Calculated properties

- GdI [R-3m]: r2SCAN+rVV10 energy above the convex hull 29 meV per atom, cohesive energy Ec 3.99 eV atom⁻¹, electronic DOS g(EF) 0.20 per eV per atom, band-structure Sommerfeld coefficient γ_band 0.92 mJ/(mol K²), density ρ 6.56 g/cc, E_form (SOC) -1.110 eV atom⁻¹
- W2CrAl [Immm]: DFT (r2SCAN) energy above the convex hull 104 meV per atom, cohesive energy Ec 5.76 eV atom⁻¹, electronic DOS g(EF) 0.26 per eV per atom, band-structure Sommerfeld coefficient γ_band 2.48 mJ/(mol K²), density ρ 12.61 g/cc, E_form (SOC) -0.001 eV atom⁻¹
- Ca2AgGe2 [C2/m]: DFT (r2SCAN) energy above the convex hull 9 meV per atom, cohesive energy Ec 3.57 eV atom⁻¹, electronic DOS g(EF) 0.32 per eV per atom, band-structure Sommerfeld coefficient γ_band 3.80 mJ/(mol K²), density ρ 4.83 g/cc
- Cu8Zn2Al [C2/m]: DFT (r2SCAN) energy above the convex hull 7 meV per atom, cohesive energy Ec 3.54 eV atom⁻¹, electronic DOS g(EF) 0.27 per eV per atom, band-structure Sommerfeld coefficient γ_band 6.9 mJ/(mol K²), density ρ 8.36 g/cc
- Fe5Ni5Cu2 [C2/m]: DFT (r2SCAN) energy above the convex hull 69 meV per atom, cohesive energy Ec 4.55 eV atom⁻¹, electronic DOS g(EF) 0.64 per eV per atom, band-structure Sommerfeld coefficient γ_band 18.2 mJ/(mol K²), density ρ 8.60 g/cc
- CaPd2Pt3 [P6/mmm]: DFT (r2SCAN) energy above the convex hull 11 meV per atom, cohesive energy Ec 5.10 eV atom⁻¹, electronic DOS g(EF) 0.58 per eV per atom, band-structure Sommerfeld coefficient γ_band 8.16 mJ/(mol K²), density ρ 12.89 g/cc, E_form (SOC) -0.535 eV atom⁻¹
- Ca3Pd2Ag [P4/mmm]: DFT (r2SCAN) energy above the convex hull 20 meV per atom, cohesive energy Ec 3.43 eV atom⁻¹, electronic DOS g(EF) 0.30 per eV per atom, band-structure Sommerfeld coefficient γ_band 4.32 mJ/(mol K²), density ρ 5.38 g/cc
- Yb3CoSn6 [Cmcm]: DFT (r2SCAN) energy above the convex hull 0.0 meV per atom, cohesive energy Ec 3.52 eV atom⁻¹, electronic DOS g(EF) 0.55 per eV per atom, band-structure Sommerfeld coefficient γ_band 13.0 mJ/(mol K²), density ρ 8.84 g/cc, E_form (SOC) -0.494 eV atom⁻¹
- HfZrPd2Cu2Ga2 [P-4m2]: DFT (r2SCAN) energy above the convex hull 65 meV per atom, cohesive energy Ec 4.75 eV atom⁻¹, electronic DOS g(EF) 0.33 per eV per atom, band-structure Sommerfeld coefficient γ_band 6.32 mJ/(mol K²), density ρ 10 g/cc, E_form (SOC) -0.532 eV atom⁻¹
- Y2Pt4Al3 [Cmce]: DFT (r2SCAN) energy above the convex hull 0.0 meV per atom, cohesive energy Ec 5.89 eV atom⁻¹, electronic DOS g(EF) 0.48 per eV per atom, band-structure Sommerfeld coefficient γ_band 10.08 mJ/(mol K²), density ρ 10.8 g/cc, E_form (SOC) -1.238 eV atom⁻¹
- KCaCu2Cl6 [P-1]: r2SCAN+rVV10 energy above the convex hull 83 meV per atom, cohesive energy Ec 3.54 eV atom⁻¹, electronic DOS g(EF) 0.86 per eV per atom, band-structure Sommerfeld coefficient γ_band 20.4 mJ/(mol K²), density ρ 2.55 g/cc
- Cu5AlGe [P4/mmm]: DFT (r2SCAN) energy above the convex hull 102 meV per atom, cohesive energy Ec 3.86 eV atom⁻¹, electronic DOS g(EF) 0.30 per eV per atom, band-structure Sommerfeld coefficient γ_band 4.90 mJ/(mol K²), density ρ 7.47 g/cc
- KNi2S2 [I4/mmm]: DFT (r2SCAN) energy above the convex hull 41 meV per atom, cohesive energy Ec 3.95 eV atom⁻¹, electronic DOS g(EF) 0.58 per eV per atom, band-structure Sommerfeld coefficient γ_band 6.90 mJ/(mol K²), density ρ 4.06 g/cc; vs observed: Sommerfeld coefficient 68 mJ/(mol K²) (from 1.8 to 20 K, from the heat capacity, on a polycrystal)
- LiNi3Si [Cmcm]: DFT (r2SCAN) energy above the convex hull 27 meV per atom, cohesive energy Ec 4.40 eV atom⁻¹, electronic DOS g(EF) 0.59 per eV per atom, band-structure Sommerfeld coefficient γ_band 6.90 mJ/(mol K²), density ρ 6.81 g/cc
- SrZn2GaSn [I4mm]: DFT (r2SCAN) energy above the convex hull 11 meV per atom, cohesive energy Ec 2.58 eV atom⁻¹, electronic DOS g(EF) 0.23 per eV per atom, band-structure Sommerfeld coefficient γ_band 2.75 mJ/(mol K²), density ρ 6.10 g/cc, E_form (SOC) -0.416 eV atom⁻¹
- BaPtCuAl [R3m]: DFT (r2SCAN) energy above the convex hull 26 meV per atom, cohesive energy Ec 4.46 eV atom⁻¹, electronic DOS g(EF) 0.59 per eV per atom, band-structure Sommerfeld coefficient γ_band 5.56 mJ/(mol K²), density ρ 7.48 g/cc, E_form (SOC) -0.652 eV atom⁻¹
- CeNiSn [P63/mmc]: DFT (r2SCAN) energy above the convex hull 80 meV per atom, cohesive energy Ec 4.53 eV atom⁻¹, electronic DOS g(EF) 1.12 per eV per atom, band-structure Sommerfeld coefficient γ_band 7.95 mJ/(mol K²), density ρ 7.80 g/cc, E_form (SOC) -0.575 eV atom⁻¹; vs observed: CeNiSn (Pnma): Sommerfeld coefficient 39.9 mJ/(mol K²) (roughly, below 1 K, from the heat capacity)
- Ag6BiBr12 [R-3]: r2SCAN+rVV10 energy above the convex hull 83 meV per atom, cohesive energy Ec 2.45 eV atom⁻¹, electronic DOS g(EF) 0.73 per eV per atom, band-structure Sommerfeld coefficient γ_band 32.5 mJ/(mol K²), density ρ 4.86 g/cc, E_form (SOC) -0.359 eV atom⁻¹
- HfTiCSb [P63mc]: DFT (r2SCAN) energy above the convex hull 39 meV per atom, cohesive energy Ec 6.09 eV atom⁻¹, electronic DOS g(EF) 0.55 per eV per atom, band-structure Sommerfeld coefficient γ_band 5.16 mJ/(mol K²), density ρ 9.26 g/cc, E_form (SOC) -0.787 eV atom⁻¹
- Y3Sc3ReTe2 [P-62m]: DFT (r2SCAN) energy above the convex hull 0.0 meV per atom, cohesive energy Ec 4.85 eV atom⁻¹, electronic DOS g(EF) 0.66 per eV per atom, band-structure Sommerfeld coefficient γ_band 14.13 mJ/(mol K²), density ρ 6.25 g/cc, E_form (SOC) -0.782 eV atom⁻¹
- Sc5ZnGa3 [P63/mcm]: DFT (r2SCAN) energy above the convex hull 32 meV per atom, cohesive energy Ec 3.92 eV atom⁻¹, electronic DOS g(EF) 0.76 per eV per atom, band-structure Sommerfeld coefficient γ_band 16.11 mJ/(mol K²), density ρ 4.68 g/cc
- LaMg2Al [F-43m]: DFT (r2SCAN) energy above the convex hull 75 meV per atom, cohesive energy Ec 2.95 eV atom⁻¹, electronic DOS g(EF) 0.27 per eV per atom, band-structure Sommerfeld coefficient γ_band 2.56 mJ/(mol K²), density ρ 3.67 g/cc
- FeCoIrZn [F-43m]: DFT (r2SCAN) energy above the convex hull 54 meV per atom, cohesive energy Ec 4.67 eV atom⁻¹, electronic DOS g(EF) 0.59 per eV per atom, band-structure Sommerfeld coefficient γ_band 5.60 mJ/(mol K²), density ρ 12.26 g/cc, E_form (SOC) -0.169 eV atom⁻¹
- Sc4NiRh2Zn [R-3m]: DFT (r2SCAN) energy above the convex hull 30 meV per atom, cohesive energy Ec 4.87 eV atom⁻¹, electronic DOS g(EF) 0.56 per eV per atom, band-structure Sommerfeld coefficient γ_band 10.56 mJ/(mol K²), density ρ 6.29 g/cc
- Sc3Mn4Ge4 [Immm]: DFT (r2SCAN) energy above the convex hull 10 meV per atom, cohesive energy Ec 4.27 eV atom⁻¹, electronic DOS g(EF) 0.71 per eV per atom, band-structure Sommerfeld coefficient γ_band 18.5 mJ/(mol K²), density ρ 5.71 g/cc
- Sr2AgGe3 [Fmmm]: DFT (r2SCAN) energy above the convex hull 0.0 meV per atom, cohesive energy Ec 3.62 eV atom⁻¹, electronic DOS g(EF) 0.14 per eV per atom, band-structure Sommerfeld coefficient γ_band 1.98 mJ/(mol K²), density ρ 5.49 g/cc
- Ca4RhPd3 [P4/mmm]: DFT (r2SCAN) energy above the convex hull 46 meV per atom, cohesive energy Ec 3.83 eV atom⁻¹, electronic DOS g(EF) 0.39 per eV per atom, band-structure Sommerfeld coefficient γ_band 7.28 mJ/(mol K²), density ρ 5.77 g/cc
- AuSb2O6 [P21/c]: DFT (r2SCAN) energy above the convex hull 95 meV per atom, cohesive energy Ec 3.87 eV atom⁻¹, electronic DOS g(EF) 0.10 per eV per atom, band-structure Sommerfeld coefficient γ_band 2.07 mJ/(mol K²), density ρ 8.03 g/cc, E_form (SOC) -1.024 eV atom⁻¹
- BaCuMgSe3 [Cmcm]: DFT (r2SCAN) energy above the convex hull 71 meV per atom, cohesive energy Ec 3.83 eV atom⁻¹, electronic DOS g(EF) 0.66 per eV per atom, band-structure Sommerfeld coefficient γ_band 9.42 mJ/(mol K²), density ρ 5.27 g/cc
- KCrBr2F [P4/mmm]: r2SCAN+U+rVV10 energy above the convex hull 9 meV per atom, electronic DOS g(EF) 0.10 per eV per atom, band-structure Sommerfeld coefficient γ_band 1.10 mJ/(mol K²), density ρ 3.86 g/cc
- HfZr2NbO [P4/mmm]: DFT (r2SCAN) energy above the convex hull 93 meV per atom, cohesive energy Ec 6.51 eV atom⁻¹, electronic DOS g(EF) 0.55 per eV per atom, band-structure Sommerfeld coefficient γ_band 6.50 mJ/(mol K²), density ρ 8.72 g/cc, E_form (SOC) -1.110 eV atom⁻¹
- Sc5Sn2Si2 [Cmce]: DFT (r2SCAN) energy above the convex hull 21 meV per atom, cohesive energy Ec 4.78 eV atom⁻¹, electronic DOS g(EF) 0.35 per eV per atom, band-structure Sommerfeld coefficient γ_band 7.56 mJ/(mol K²), density ρ 4.46 g/cc, E_form (SOC) -0.782 eV atom⁻¹